Simulation summary

Q: What does DFT-r2SCAN give for Ta₂FePtSn₂ (space group I4̄2d, #122)?
A: The density of states effective mass for electrons is 0.78 m0, the NC (300 K) is 1.7e+19 cm^-3, the energy separation to the next conduction band is 0.00 eV, the valence-band hole effective mass is 1.6 m0, the DOS effective mass m*_DOS (holes) is 4.6 m0 and the effective density of states at the valence band edge at room temperature is 2.5e+20 cm^-3.

Task: estimate the r2SCAN+rVV10 result for Na₂Ca₃Br₆Cl₂ (space group R3̄m, #166).
Answer: distance between the nearest calcium and chlorine atoms 2.74 Å, distance between the nearest calcium and bromine atoms 2.88 Å and distance between the nearest sodium and bromine atoms 2.99 Å

Q: What does PBEsol+DMFT give for Hf₃Ni (space group I4/mmm, #139)?
A: The maximum PM-phase persistent d-shell moment is 0.079 μB, the max. d-shell μ_inst is 1.066 μB and the quasiparticle mass enhancement is 1.074.

Q: What does DFT-r2SCAN give for CsAu(NH₃) (space group C2/c, #15)?
A: The electron mass in a direction 3° away from the perpendicular to the b–c plane is 0.54 m0, the conduction-band effective mass along b is 0.62 m0 and the electron effective mass at 3° from the c axis is 0.77 m0.

Q: What does DFT-r2SCAN give for Ca2In3Si2 (space group C2/m)?
A: The DOS(EF) is 0.33 per eV per atom.

Task: estimate the r2SCAN+rVV10 result for Ag₂Br₁₃ (space group P1̄, #2).
Answer: cell volume per atom 29 Å^3/atom

Q: What does DFT-r2SCAN give for La₄IrPt₂ (space group C2/m, #12)?
A: The C46 is -3.7 GPa.

Task: estimate the DFT-r2SCAN result for ZrMn₃P₂ (space group C2/m, #12).
Answer: average atomic basin volume of zirconium from Bader analysis 13.9 Å^3, average atomic basin volume of manganese from Bader analysis 11.0 Å^3 and average atomic basin volume of phosphorus from Bader analysis 17.2 Å^3

Q: What does WC give for RuNiCu (space group Imm2, #44)?
A: The N(E) within ~0.2 eV of EF is 1.522 states/eV per atom and the avg. Fermi velocity vF is 2.055 10⁵ m/s.

Q: What does DFT-HSE06 give for Ca₂Te₇O₁₆ (space group C2, #5)?
A: The calculated Eg^dir is 4.20 eV, the calculated band gap including spin-orbit coupling is 4.14 eV, the mass density is 4.59 g/cm3 and the energy above the convex hull of competing phases is 70 meV per atom.

Q: What does DFT-r2SCAN give for TaNi9Al2 (space group P4/mmm) (remark: metallic, and in good metals electrons carry most of the heat)?
A: The Pugh's ductility index (B/G) is 2.02, the longitudinal acoustic velocity is 6.19 km s⁻¹, the transverse elastic wave velocity vt is 3.38 km s⁻¹, the Debye-averaged speed of sound is 3.77 km s⁻¹, the θ_Debye is 500 K and the amorphous limit of the lattice thermal conductivity is 1.4 W/(m K).

Q: What does DFT-r2SCAN give for Zr₈C₄ON₃ (space group R3̄m, #166) (remark: metallic, and in good metals electrons carry most of the heat)?
A: The Pugh's ductility index (B/G) is 1.43, the longitudinal acoustic velocity is 8.19 km s⁻¹, the transverse elastic wave velocity vt is 4.93 km s⁻¹, the Debye-averaged speed of sound is 5.45 km s⁻¹, the θ_Debye is 698 K and the amorphous limit of the lattice thermal conductivity is 1.9 W/(m K).

Q: What does r2SCAN+rVV10 with HSE06 band edges give for Sn on As's site in Ba2AsSe3Br (space group Pnma) (in the growth that favours it most)?
A: The charge-state +1 formation energy (EF at the VB maximum) is 0.53 eV, the charge-state 0 formation energy (EF at the VB maximum) is 1.11 eV and the charge-state -1 formation energy (EF at the VB maximum) is 1.97 eV.

Task: estimate the PET-OMat-S (machine-learned potential) result for TiPd (space group P4/nmm, #129).
Answer: lowest optical phonon frequency at Γ (imaginary shown as negative) 113.8 cm⁻¹

Q: What does DFT-HSE06 give for Na₂La₂Ti₃O₁₀ (space group I4/mmm, #139)?
A: The calculated bandgap energy is 3.7 eV.
Experimentally, it has a band gap of 3.5 eV (powder).

Q: What does r2SCAN with HSE06 band edges give for Cuᵢ in AgCu₂PS₄ (space group Pmn2₁, #31) (remark: further charges may be stable)?
A: The ε(+/-) − Ev is 1.69 eV and the Ec − ε(+/-) is 0.73 eV.

Q: What does r2SCAN+rVV10 give for Rb₂Mn₂US₆ (space group C2/m, #12)?
A: The net magnetization is 0.41 T and the spin polarization at EF is 100 %.

Task: estimate the DFT-r2SCAN result for RhPd₁₄In (space group Amm2, #38).
Answer: ΔHf -0.1 eV atom⁻¹

Task: estimate the DFT-r2SCAN result for Mn2NiPd6 (space group Fmmm).
Answer: electron occupation of the 3d subshell per manganese atom 5.5, occupied Mn 3d band center relative to the Fermi level -2.94 eV, electron occupation of the 3d subshell per nickel atom 8.7, occupied Ni 3d band center relative to the Fermi level -1.75 eV, electron occupation of the 4d subshell per palladium atom 9.4 and occupied Pd 4d band center relative to the Fermi level -2.74 eV

Q: What does optB86b-vdW give for Fe2Mo3O8 (space group P63mc)?
A: The spin moment of iron is 3.29 μB and the spin moment of molybdenum is 0.07 μB.
When Fe2Mo3O8 (P63mc) is measured, the ordered moment is 4.6 μB (for Fe, 4.2 K, neutron powder diffraction).

Q: What does r2SCAN with hybrid band edges give for an a-Si₀.₆Y₀.₄O₁.₅₄N₀.₁₇ gate dielectric on 4H-SiC (remark: a learned potential made the glass)?
A: The valence-edge offset (hole barrier) is 2.09 eV.

Q: What does rMS-RPBEl give for Mo₄Ru₃Al (space group Pmmm, #47) (remark: doubtful: it includes the strain energy of another functional's geometry)?
A: The ΔHf is 0.2 eV atom⁻¹.

Task: estimate the DFT-r2SCAN result for the (103) face of GdCo₂Si₂ (space group I4/mmm, #139) (Co-terminated, with Si beneath).
Answer: E_vac − EF 4.0 eV

Task: estimate the DFT-r2SCAN result for ThVO₄F (space group C2/m, #12).
Answer: electron effective mass along [100] 1.8 m0, conduction-band effective mass along b 2.2 m0 and conduction-band effective mass normal to the (001) plane 2.9 m0

Q: What does DFT-PBEsol give for NbCuAl (space group P63/mmc)?
A: The N(E) within ~0.2 eV of EF is 0.415 states/eV per atom, the shear modulus (VRH average) is 96.20 GPa, the modulus of elasticity (Hill average) is 241.0 GPa, the c11 is 287.5 GPa, the c12 is 103.0 GPa and the c13 is 105.1 GPa.

Task: estimate the DFT-HSE06 result for KNa₂NpO₄ (space group Fmmm, #69).
Answer: calculated bandgap energy 3.3 eV

Task: estimate the DFT-PBEsol result for Ag substituting for Au in AuCu5Zn2 (space group Pbam) (1 in 4).
Answer: energy of substitution 0.5 eV

Task: estimate the DFT-r2SCAN result for HgTlInPbBr₄ (space group Cm, #8).
Answer: ΔHf -0.9 eV atom⁻¹

Q: What does r2SCAN+rVV10 give for CsK₂AgS₂ (space group Pnnm, #58)?
A: The ΔE_hull is 0.0 meV per atom, the crystal binding energy relative to isolated atoms is 3.04 eV atom⁻¹ and the mass density is 3.39 g/cm3.

Q: What does r2SCAN+U give for RaCoO₂Cl (space group Cmcm, #63)?
A: The density of states effective mass for electrons is 4.7 m0, the NC (300 K) is 2.6e+20 cm^-3, the energy separation to the next conduction band of the same spin is 0.44 eV, the valence-band hole effective mass is 6.1 m0, the DOS effective mass m*_DOS (holes) is 10 m0 and the effective density of states at the valence band edge at room temperature is 8.1e+20 cm^-3.

Q: What does r2SCAN+rVV10 give for the (100) face of K₂PdBr₄ (space group P4/mmm, #123) (terminated by a half layer of K, with 2 Br beneath, from the bulk band edges)?
A: The CBM depth below vacuum is 3.4 eV.

Q: What does r2SCAN+rVV10 give for the (10-1) surface of NO2 (space group P1)?
A: The surface energy per unit area is 0.2 J m⁻².